Computed values

When PtTe [R-3m] (pH: 7) is calculated with a Pourbaix diagram (r2SCAN+rVV10, with tabulated energies of ions and oxides), the driving force to decompose in water at pH 7 and 1.23 V is 2.03 eV per atom, the share of its atoms other than O and H that dissolve or leave as gas at pH 7 and 1.23 V is 50 % and the volume of the solids with oxygen that it turns into at pH 7 and 1.23 V, over its own is 0.7. We ran PBEsol, quasi-harmonic to first order on Pb2TlYb2 [Cmmm] and found that its mean linear thermal expansion at 300 K by PBEsol is 22.5 10⁻⁶/K, its mean Grüneisen parameter at 300 K by PBEsol is 1.91 and its thermal pressure coefficient at 300 K by PBEsol is 2.96 MPa/K. When Al2Ca3N4 [P2_1/c] is calculated with r2SCAN with independent particles and HSE06's gap, the electronic permittivity by independent particles is 4.84, the Abbe number is 17.4, the spread of the onset of absorption between polarisations is 0.24 eV and the absorption coefficient at 589 nm is 0.00 per μm. We ran vdW-DF on RuC2 [Pmmn] (remark: doubtful: it relaxed to a cell whose proportions differ from the given one's by over 8%) and found that its density of states within about 0.4 eV of the Fermi level is 0.656 states/eV per atom. We ran r2SCAN+U on Mn3CdO4 [P-43m] and found that its largest atomic moment is 4.04 μB, its magnetisation is 0.00 T and its lead of parallel spins over the best other order is -100 meV per magnetic atom. When iron ditelluride (FeTe2) [Pa-3] is calculated with r2SCAN+rVV10, the density is 7.28 g/cm³, the energy above competing phases is 46 meV/atom, the cohesive energy is 3.37 eV/atom and the states at Fermi level is 0.56 per eV per atom. Experiment gives FeTe2 (Pnnm) a cohesive energy of 3.02 eV per atom (atomization enthalpy at 298 K, from formation enthalpy). Experiment gives FeTe2 (frohbergite, Pnnm) a density of 8.094 g/cm³ (X-ray). When TaBiSrBaO6 [F-43m] is calculated with DFT-r2SCAN, the formation energy is -2.70 eV/atom. We ran DFT-r2SCAN on Co3FeYB [P6/mmm] and found that its density is 7.31 g/cm³ and its cohesive energy is 5.11 eV/atom. We ran DFT-r2SCAN on Mn4KAsSe3 [I-4m2] and found that its density is 3.84 g/cm³ and its cohesive energy is 3.59 eV/atom. We ran DFT-HSE06 on 6H hexagonal perovskite rubidium magnesium chloride and found that its theoretical least direct gap is 6.32 eV. We ran HSE06, on the structure from r2SCAN on potassium hexafluoroaluminate (K3AlF6) [Fm-3m] and found that its electronic permittivity in HSE06 is 1.87. When Pd2LuBaP2 [P6_3/mmc] is calculated with r2SCAN, from the optical spectrum, the plasma energy of the free electrons is 3.85 eV. We ran DFT-PBE on Ba2ZrSnO6 [P4/mmm] and found that its static dielectric constant is 37.3. When FeLi3O4 [Cmmm] is calculated with DFT-r2SCAN, the volume is 8.0 Å³/atom. When HfZrN2 [P-6m2] is calculated with PET-OMAD-S (machine-learned potential), the elastic constant C44 is 140.3 GPa, the Poisson's ratio (Hill average) is 0.239, the longitudinal speed of sound in a polycrystal is 6.371 km/s, the transverse speed of sound in a polycrystal is 3.732 km/s and the elastic Debye temperature is 545.3 K. We ran DFT-PBEsol on YInScN3 [P3m1] (remark: without LO-TO splitting) and found that its highest zone-center phonon frequency is 587 cm-1.